Calculated properties

indium monoarsenide (InAs) [P4$_{2}$/mnm, #136] | mTASK | calculated bandgap: 0.70 eV; vs experimental value: InAs (F-43m): band gap = 0.36 eV
In$_{2}$MgPd$_{4}$Y [R$\bar{3}$m, #166] | r2SCAN meta-GGA | Y 4d electron count per atom (filled states): 2.0 | centroid of the occupied Y 4d PDOS (E$_{F}$ = 0): -2.98 eV | Pd 4d electron count per atom (filled states): 9.4 | centroid of the occupied Pd 4d PDOS (E$_{F}$ = 0): -3.22 eV | In 5s electron count per atom (filled states): 1.2 | centroid of the occupied In 5s PDOS (E$_{F}$ = 0): -6.22 eV
AlCoNb$_{6}$ [Pm$\bar{3}$, #200] | r2SCAN meta-GGA | average net Bader charge per Nb atom: 0.23 e | average net Bader charge per Co atom: -1.09 e | average net Bader charge per Al atom: -0.26 e
O$_{6}$PaSbTl$_{2}$ [Fm$\bar{3}$m, #225] | r2SCAN meta-GGA | formation energy from the elements: -2.14 eV atom⁻¹